rock-salt yttrium monoarsenide (space group Fm-3m, #225) by BLYP → volume 26 Å³ per atom [measured: volume = 24.21 Å³/atom (diffraction)]
SrZn4Al (space group Cmmm) by DFT (PBEsol) → volume 18 Å³ per atom
tetragonal Ga3P2Sb (space group I-4m2, #119) by DFT (PBEsol) → volume 23 Å³ per atom
cubic Ca3PCl3 (space group Pm-3m, #221), (001) biaxial strain, ε = +3% by PET-MAD-S 1.6+D3(BJ) (machine-learned potential) → volume 27 Å³ per atom [measured: unstrained Ca3PCl3 (Pm-3m): volume = 26.22 Å³/atom (diffraction)]
NiAs-type SnCu (space group P63/mmc), +1% uniaxial strain along [0001] by PW91 → volume 20 Å³ per atom [measured: unstrained SnCu (P63/mmc): volume = 19.33 Å³/atom (diffraction)]
trigonal ZnMgO2 (space group P3m1, #156), +4.5% [0001] uniaxial strain by PET-OMAD-S (machine-learned potential) → volume 12 Å³ per atom
orthorhombic B3PAsSb (space group Imm2, #44) by DFT (PBEsol) → volume 14 Å³ per atom
hexagonal Al4ScB (space group P6/mmm, #191) by r2SCAN meta-GGA → volume 16 Å³ per atom
trigonal Ni2Ti3 (space group P-3m1, #164) by SevenNet-l3i5 (machine-learned potential) → volume 16 Å³ per atom
rhombohedral NbScC2 (space group R-3m, #166) by r2SCAN meta-GGA → volume 12 Å³ per atom
cubic BiAu2Na (space group Fm-3m, #225) by r2SCAN meta-GGA → volume 22 Å³ per atom
monoclinic Zr2AgNaF11 (space group C2/m, #12) by r2SCAN meta-GGA → volume 15 Å³ per atom [measured: Zr2AgNaF11 (P-1): volume = 14.99 Å³/atom (diffraction)]
LiAlO2 (space group P3m1) by r2SCAN meta-GGA → volume 8 Å³ per atom [measured: LiAlO2 (P41212): volume = 10.43 Å³/atom (345 K, diffraction)]
ullmannite-type IrSbSe (space group P213) by r²SCAN+rVV10 → volume 20 Å³ per atom
hexagonal Al3Ag (space group P-6m2, #187) by DFT (PBEsol) → volume 16 Å³ per atom
rhombohedral AlPt (space group R-3m, #166) by AM05 → volume 15 Å³ per atom